First-principles data

vdW-DF-cx gives lithium niobite (LiNbO2) (external pressure of 16 GPa) an electron effective mass of 1.51 electron masses.
r2SCAN+rVV10 predicts that ferroelectric cesium dihydrogen arsenate has a formation energy of -1.51 eV per atom.
r2SCAN meta-GGA gives ScFe2 intermetallic in Fd-3m a volume of 14.5 Å³ per atom. Measurements on it find a volume of 14.53 Å³/atom (diffraction).
DFT-LDA predicts that the zirconium tantalum niobium nitride ZrTaNb2N4 in P-6m2 has a density of states within about 0.2 eV of the Fermi level of 0.216 states/eV per atom.
HSE06@PBE gives rock-salt KBr in Fm-3m a calculated smallest direct gap of 5.586 eV. In the lab, it shows a band gap of 7.3 eV (threshold of recombination-luminescence excitation).
r2SCAN+rVV10 gives ordered SrMg1.5Cd0.5As2 in Cm a density of 4.40 g/cm³, an energy above competing phases of -4 meV/atom and a cohesive energy of 3.36 eV/atom.
DFT (PBE) predicts that EuGa intermetallic in C2/m has a formation energy of -0.50 eV per atom.
Boltzmann equation in r2SCAN predicts that potassium tellurite (K2TeO3) in P-3 (temperature: 300) has a mean width of the phonons, as a share of their frequency, at 300 K by the Boltzmann equation in r2SCAN of 8.3 %.
r2SCAN meta-GGA predicts that the lanthanum scandium niobium oxide La2ScNbO7 in Imma has a magnetic moment of 0.00 μB per atom.
HSE06 hybrid DFT predicts that VAsO4 in I4_1md has a magnetic moment of 0.00 μB per atom.
r2SCAN meta-GGA gives the lithium vanadium beryllium hydride Li2VBeH6 in P2_1 a largest atomic moment of 1.65 μB, a magnetisation of 0.00 T and a lead of parallel spins over the best other order of -105.9 meV per magnetic atom.
HSE06 hybrid DFT gives tin selenide (SnSe) in Pm-3m a magnetic moment of 0.00 μB per atom.
PET-MAD-S 1.6 (machine-learned potential) predicts that the titanium tantalum germanide TiTaGe2 in P4mm has a volume of 16.6 Å³ per atom.
r2SCAN+D4 predicts that H3SCl in R3m has a magnetic moment of 0.00 μB per atom.
revTPSS gives ordered AlP0.5As0.5 in R3m a hole mass (harmonic mean over directions) of 0.299 m_e.
DFT (PBE) gives lutetium oxybromide (LuOBr) in R-3m a density of 6.72 g/cm³, an energy above competing phases of -57 meV/atom and a cohesive energy of 5.74 eV/atom.